* Ac2HAsO2 (space group Imm2): r2SCAN, harmonic ratio of the lowest phonon gap's upper edge to its lower (1 if there is no gap) by r2SCAN 3.67, zero-point energy by r2SCAN 57.9 meV per atom, vibrational entropy at 298 K by r2SCAN 181.8 J/(mol K), harmonic heat capacity at 298 K by r2SCAN 126.0 J/(mol K)
* GaB2P3 (space group P3m1, No. 156): PET-OMAD-S (machine-learned potential) entropy at 298.15 K 97.86 J/(mol K)
* rock-salt YSe (space group Fm-3m): a learned potential, harmonic, on a structure that the potential relaxed and DFT didn't ratio of the lowest phonon gap's upper edge to its lower (1 if there is no gap) by a learned potential 1.27, zero-point energy by a learned potential 26.7 meV per atom, vibrational entropy at 298 K by a learned potential 74.6 J/(mol K)
* Y2HfB6 (space group R-3m, No. 166): DFT-PBEsol mean linear thermal expansion coefficient at 300 K 5.689 10⁻⁶/K, mean Grüneisen parameter at 300 K 1.310, heat capacity at constant pressure at 300 K 157.50 J/(mol K), entropy at 298.15 K 132.12 J/(mol K)
* Th3Ni3Sb4 (space group I-43d), element: Sb: r2SCAN+rVV10, harmonic, at constant volume harmonic heat capacity at 298 K by r2SCAN 241 J/(mol K)
* ordered AlAs0.25P0.75 (space group P-43m, No. 215): PET-OMAD-S (machine-learned potential) mean linear thermal expansion coefficient at 300 K 2.950 10⁻⁶/K, mean Grüneisen parameter at 300 K 0.419, heat capacity at constant pressure at 300 K 42.24 J/(mol K), entropy at 298.15 K 46.44 J/(mol K)
* Zr5NiPb3 (space group P63/mcm, No. 193): a learned potential, quasi-harmonic to first order, at constant pressure, on a structure that the potential relaxed and DFT didn't heat capacity at constant pressure at 300 K by a learned potential 220.5 J/(mol K)
* rock-salt LiH, P = 10 GPa: DFT (LDA) mean linear thermal expansion coefficient at 300 K 12.26 10⁻⁶/K, mean Grüneisen parameter at 300 K 0.910, heat capacity at constant pressure at 300 K 22.04 J/(mol K), entropy at 298.15 K 12.998 J/(mol K); vs lab value: LiH (Fm-3m) at ambient pressure: linear thermal expansion coefficient 36.5 10⁻⁶/K (300 K, quoted in Table 2), heat capacity 27.87 J/(mol K) (298 K), standard entropy 20 J/(mol K) (298.15 K, evaluated compilation)
* LiCuGa2Te4 (space group I-4, No. 82): DFT-PBEsol mean linear thermal expansion coefficient at 300 K 8.237 10⁻⁶/K, mean Grüneisen parameter at 300 K 0.749, heat capacity at constant pressure at 300 K 189.20 J/(mol K), entropy at 298.15 K 314.00 J/(mol K)
* TiFeSb (space group P4/nmm, No. 129), element: Fe: PBEsol, harmonic ratio of the lowest phonon gap's upper edge to its lower (1 if there is no gap) by PBEsol 1, zero-point energy by PBEsol 33.8 meV per atom, vibrational entropy at 298 K by PBEsol 93.3 J/(mol K), harmonic heat capacity at 298 K by PBEsol 69.9 J/(mol K), mean frequency of Fe's vibrations by PBEsol 204 cm⁻¹, root-mean-square displacement of Fe along one axis at 298 K by PBEsol 0.073 Å
* SrLaO2I (space group Cmcm), temperature: 300: self-consistent phonons (a learned potential corrected by r2SCAN, on DFT's structure as the potential relaxed it when warm) vibrational free energy at 300 K by SCPH in a potential corrected to r2SCAN -17.6 meV per atom, vibrational entropy at 300 K by SCPH in a potential corrected to r2SCAN 168.0 J/(mol K), temperature from which it is stable by SCPH in a potential corrected to r2SCAN 0.0 K
* Rb3TaO8 (space group I-42m, No. 121): DFT-PBEsol lowest optical phonon at the zone centre (negative if imaginary) 31.84 cm⁻¹, mean linear thermal expansion coefficient at 300 K 37.25 10⁻⁶/K, mean Grüneisen parameter at 300 K 1.703, heat capacity at constant pressure at 300 K 254.5 J/(mol K), entropy at 298.15 K 347.9 J/(mol K)
* Sc2AlN3 (space group I4/mmm): PET-OMAD-S (machine-learned potential) lowest optical phonon at the zone centre (negative if imaginary) 145.6 cm⁻¹, mean linear thermal expansion coefficient at 300 K 11.10 10⁻⁶/K, thermal expansion coefficient across the c axis at 300 K 13.34 10⁻⁶/K, thermal expansion coefficient along the c axis at 300 K 6.627 10⁻⁶/K, mean Grüneisen parameter at 300 K 2.327, heat capacity at constant pressure at 300 K 113.52 J/(mol K)
* rock-salt LiBr: DFT-PBEsol mean linear thermal expansion coefficient at 300 K 43.37 10⁻⁶/K, mean Grüneisen parameter at 300 K 1.913, heat capacity at constant pressure at 300 K 50.60 J/(mol K), entropy at 298.15 K 71.84 J/(mol K); vs lab value: linear thermal expansion coefficient 49.8 10⁻⁶/K (293 K), Grüneisen parameter 1.834 (rock salt, 300 K), heat capacity 49.8 J/(mol K) (298 K), standard entropy 74.1 J/(mol K) (cubic, 298 K)
* Au2TlPb3 (space group P-4m2): PBEsol, harmonic, at constant volume harmonic heat capacity at 298 K by PBEsol 148.2 J/(mol K)
* Mg2Fe(CN)6 (space group P-31m, No. 162): r2SCAN, quasi-harmonic to first order, at constant pressure, with the electrons' part, if any heat capacity at constant pressure at 300 K by r2SCAN 253 J/(mol K)
* TiP2S6 (space group Fdd2, No. 43): PBEsol, quasi-harmonic to first order, at constant pressure, with the electrons' part, if any heat capacity at constant pressure at 300 K by PBEsol 189.9 J/(mol K)
* Li2AuSn (space group F-43m, No. 216), P = 16 GPa: DFT-PBEsol lowest optical phonon at the zone centre (negative if imaginary) 168.7 cm⁻¹, mean linear thermal expansion coefficient at 300 K 8.315 10⁻⁶/K, mean Grüneisen parameter at 300 K 1.368, heat capacity at constant pressure at 300 K 87.44 J/(mol K), entropy at 298.15 K 113.08 J/(mol K)
* ordered Mg2Si0.75Ge0.25 (space group Pm-3m, No. 221): DFT (LDA) mean linear thermal expansion coefficient at 300 K 13.94 10⁻⁶/K, mean Grüneisen parameter at 300 K 1.356, heat capacity at constant pressure at 300 K 68.85 J/(mol K), entropy at 298.15 K 78.54 J/(mol K)
* YNiSi2 (space group Cmcm, No. 63): r2SCAN, harmonic, at constant volume harmonic heat capacity at 298 K by r2SCAN 88.4 J/(mol K)
* Cu: DFT-PBEsol mean linear thermal expansion coefficient at 300 K 14.20 10⁻⁶/K, mean Grüneisen parameter at 300 K 2.037, heat capacity at constant pressure at 300 K 24.24 J/(mol K), entropy at 298.15 K 31.25 J/(mol K); vs lab value: linear thermal expansion coefficient 16.5 10⁻⁶/K (wire), Grüneisen parameter 1.96 (fcc), heat capacity 24.8 J/(mol K) (fcc, 273 to 373 K), standard entropy 33.35 J/(mol K) (298 K)
* Rb2Mg2HF5 (space group P4/mmm, No. 123): PBEsol, harmonic vibrational entropy at 298 K by PBEsol 244 J/(mol K), lowest phonon among the waves that double the cell (negative if imaginary) by PBEsol 74 cm⁻¹, highest phonon at Γ without the LO shift by PBEsol 1088 cm⁻¹, mean phonon frequency by PBEsol 298 cm⁻¹, zero-point energy by PBEsol 55.5 meV per atom, ratio of the lowest phonon gap's upper edge to its lower (1 if there is no gap) by PBEsol 1.09
* YBO3 (space group C2/c, No. 15): a learned potential, harmonic, on a structure that the potential relaxed and DFT didn't ratio of the lowest phonon gap's upper edge to its lower (1 if there is no gap) by a learned potential 1.03, zero-point energy by a learned potential 97.9 meV per atom, vibrational entropy at 298 K by a learned potential 66.5 J/(mol K)
* enargite-type Cu3SbS4, element: Cu: a learned potential, harmonic, at constant volume, on a structure that the potential relaxed and DFT didn't harmonic heat capacity at 298 K by a learned potential 181.6 J/(mol K)